compound	symmetry	system	lab value	functional	remark	result
Zr3PtB3	P2/m	-	-	r2SCAN meta-GGA	-	net moment 0.00 μB/atom
C-type InP₃O₉	Cc	-	-	r2SCAN meta-GGA	-	electron density of states mass 0.58 m_e; effective density of conduction states at 300 K 1.1e+19 per cm³; distance to the next conduction band 0.95 eV; hole mass 10 m_e; hole density of states mass 7.9 m_e; effective density of valence states at 300 K 5.5e+20 per cm³
La47MgNi15N	Cm	no spin	-	r2SCAN meta-GGA	-	density 6.42 g/cm³; cohesive energy 4.26 eV/atom; states at Fermi level 1.051 per eV per atom
CaMn₂Si₂C	P4/mmm	-	-	r2SCAN meta-GGA	-	mean Bader charge (Ca) 1.38 e; mean Bader charge (Mn) 0.65 e; mean Bader charge (Si) -0.69 e; mean Bader charge (C) -1.31 e
CaLa₂O₄	Fd3̄m	-	-	r2SCAN meta-GGA	-	mean Bader basin volume (Ca) 15.5 Å³; mean Bader basin volume (La) 18.9 Å³; mean Bader basin volume (O) 19.3 Å³
Sr3NiAl3Ge2	P31m	neutral Al interstitial, 27-atom cell	-	mBEEF	-	density of states within about 0.4 eV of the Fermi level 0.273 states/eV per atom
CdZn₃O₄	Pmm2	nickel at the zinc position (site 2 of 2), on 1 of 12 sublattice sites	-	r2SCAN meta-GGA	-	lattice constant a 3.269 Å; lattice constant b 6.619 Å; lattice constant c 4.743 Å; mean distance from the doped site to its 4 nearest neighbours 1.960 Å; change in volume per atom -0.308 %
witherite (BaCO₃)	Pnma	nitrogen at the oxygen position, direct coordinates 0.09 0.25 0.6, Wyckoff symbol 4c	-	r2SCAN with HSE06 band edges	further charges may be stable	zero phonon line (hole capture at charge -1) 3.14 eV; relaxation energy (hole capture at charge -1) 1.20 eV; mean phonon energy (hole capture at charge -1) 86 meV; classical barrier to nonradiative capture (hole capture at charge -1) 0.79 eV; emission peak if radiative (hole capture at charge -1) 1.95 eV; emission width at 300 K (hole capture at charge -1) 0.78 eV
Tutton salt Rb₂Mn(SO₄)₂·6H₂O	-	(102̄) surface plane, terminated by H over H and H	-	r2SCAN+U	-	outer atoms move out from slab middle (H) -1.03 Å
Mg₂GaSbO₆	R3	-	-	r2SCAN meta-GGA	-	electronic permittivity 3.67; ionic permittivity 7.71; refractive index 1.92; birefringence 0.004; reflectance below the gap 0.099; electronic polarisability 11.7 Å³ per formula unit
PbHoCuSe₃	Pnma	-	-	r2SCAN meta-GGA	-	distance to the next valence band 0.00 eV
CrFePt₁₄	P4/mmm	-	-	r2SCAN meta-GGA	-	states at Fermi level with spin-orbit coupling 1.16 per eV per atom; cohesive energy with spin-orbit coupling 5.17 eV/atom
Zn2InGa5	Immm	-	-	r2SCAN meta-GGA	-	interband ε2 (0.5 eV) 135; interband ε2 (0.75 eV) 129; interband ε2 (1 eV) 100; interband ε2 (1.25 eV) 93; interband ε2 (1.5 eV) 67; interband ε2 (2 eV) 32
Hf₃ZrO₈	P1̄	vacancy on the zirconium sublattice, growth conditions giving the lowest defect formation energy	-	r2SCAN with HSE06 band edges	further charges may be stable	formation energy with Fermi level at valence band top (charge +1) 5.73 eV; formation energy with Fermi level at valence band top (charge 0) 6.38 eV; formation energy with Fermi level at valence band top (charge -1) 8.23 eV; formation energy with Fermi level at valence band top (charge -2) 10.26 eV; formation energy with Fermi level at valence band top (charge -3) 11.79 eV; formation energy with Fermi level at valence band top (charge -4) 13.86 eV
SrZn₂Y	Fm3̄m	-	-	PET-OMat-S (machine-learned potential)	-	bulk modulus 42 GPa
BeTe	F4̄3m	-	band gap 2.7 eV (zincblende)	r2SCAN+rVV10	-	calculated band gap with spin-orbit coupling 2.01 eV
Zn3TeS2	Cc	N on S's site, site 4a at 0.4 0.26 0.64, in the growth that favours it most	-	r2SCAN with HSE06 band edges	-	formation energy with Fermi level in mid gap 1.35 eV
AgZrZn₂	P4/mmm	-	-	PET-MAD-S 1.6 (machine-learned potential)	-	volume 16.9 Å³/atom
BaSr2RhIn	P4/mmm	-	-	r2SCAN meta-GGA	-	electrons outside the atoms per formula unit 0.19
K₃SbSe₃	P2₁3	-	-	r2SCAN+rVV10	-	bulk modulus 17 GPa
BeCu2SnTe4	I-42m	-	-	PET-OMat-S (machine-learned potential)	-	lowest optical phonon at the zone centre (negative if imaginary) 54.82 cm⁻¹
amorphous GeO₂	-	carbon at the germanium position	-	HSE06 hybrid DFT	this method missed its lab check; a learned potential made the glass	standard deviation over sites of the vertical level above valence band (charge +1 to 0) 0.95 eV
Ag₂SnSTe₂	Cmc2₁	-	-	TPSS	doubtful: it includes the strain energy of another functional's geometry	energy of formation -0.09 eV/atom
NaHSO₄	P2₁/c	p-type carriers	-	HSE06 + SOC	The holes are so heavy that they may hop rather than move in bands, which the calculation assumes	highest power factor over relaxation time (300 K) 6.4 ×10¹⁰ W/(m K² s); highest power factor over relaxation time (600 K) 4.7 ×10¹⁰ W/(m K² s); highest power factor over relaxation time (900 K) 3.6 ×10¹⁰ W/(m K² s)